MACE-MPA-0 (machine-learned potential) predicts that LiAgSe (No. 216) has an atomic volume of 20.6 Å3/atom.
N12 predicts that La2NiFeSi4 (Amm2) has an atomic volume of 17.1 Å3/atom.
PET-MAD-S 1.6 (machine-learned potential) gives PbCdSn₂Te₂Se₂ (No. 47) an atomic volume of 29.4 Å3/atom.
r²SCAN predicts that FeGeSe (No. 14) has an atomic volume of 15.4 Å3/atom.
r²SCAN gives (COTe)(CO₂)₇ (No. 146) an atomic volume of 19.6 Å3/atom.
r²SCAN gives CaLaInSn (No. 216) an atomic volume of 29.7 Å3/atom.
r²SCAN gives NaGaTe₂ (No. 140) an atomic volume of 29.1 Å3/atom.
r²SCAN predicts that PdGeSe (No. 198) has an atomic volume of 18.7 Å3/atom.
r²SCAN predicts that BaPd2Au3 (P6/mmm) has an atomic volume of 20.8 Å3/atom.
SevenNet-0 (machine-learned potential) gives Ba2ScBiO6 (R-3) (+1% biaxial strain in the (0001) plane) an atomic volume of 15.5 Å3/atom.
r²SCAN+rVV10 gives PtSb₂S₄ (No. 130) an atomic volume of 24.4 Å3/atom.
r²SCAN+rVV10 gives MnScInTe₃ (No. 11) an atomic volume of 30.6 Å3/atom.
r²SCAN predicts that Ga₂Ge₇ (No. 164) has an atomic volume of 22.2 Å3/atom.
r²SCAN gives Pb₂Sn₂MgS₅ (No. 160) an atomic volume of 24.0 Å3/atom.
r²SCAN+U predicts that LiCa7Fe8Te8O48 (P1) has an atomic volume of 12.6 Å3/atom.
r²SCAN predicts that Zr₄NiPd (No. 65) has an atomic volume of 19.3 Å3/atom.
GGA-PBEsol gives CdMnS₂ (No. 25) (remark: not the ground state) an atomic volume of 22.8 Å3/atom.
r²SCAN gives Ti₂Sn₃O₁₀ (No. 29) an atomic volume of 11.4 Å3/atom.
PET-OMat-S (machine-learned potential) gives Co2BO3F (R-3c) (remark: not the ground state) an atomic volume of 16.7 Å3/atom.
In experiments on FeB2 (P6/mmm), the volume is 8.12 Å³/atom (diffraction). r²SCAN predicts that FeB2 (P21/m) has an atomic volume of 7.1 Å3/atom.
PET-MAD (a learned potential that was trained on r²SCAN), at its own relaxed structure and not DFT's gives corundum-type dirhodium trioxide an atomic volume of 10.6 Å3/atom.
GGA-PBEsol gives Zr7TaSi8 (Cm) an atomic volume of 17.0 Å3/atom.
HSE predicts that LiCd₂AlTe₄ (No. 121) has an atomic volume of 32.6 Å3/atom.
r²SCAN+U gives NaFeInF₆ (No. 102) an atomic volume of 13.4 Å3/atom.
r²SCAN+rVV10 gives KCdZnBr₅ (No. 15) an atomic volume of 30.8 Å3/atom.
r²SCAN gives CaScPd₂Ga₂ (No. 164) an atomic volume of 19.5 Å3/atom.
r²SCAN predicts that BaRu₂AsP (No. 107) has an atomic volume of 20.7 Å3/atom.
rSCAN gives Pb3HgSTe3 (Pm) an atomic volume of 37.9 Å3/atom.
r²SCAN gives MnNi₈Zn₃N₃ (No. 51) an atomic volume of 10.5 Å3/atom.
r²SCANh predicts that Li₆LaAs₃ (No. 160) has an atomic volume of 18.8 Å3/atom.
r²SCAN predicts that YNi₉Zn₂ (No. 166) has an atomic volume of 12.5 Å3/atom.
r²SCAN predicts that YPd3Al9 (R32) has an atomic volume of 17.5 Å3/atom.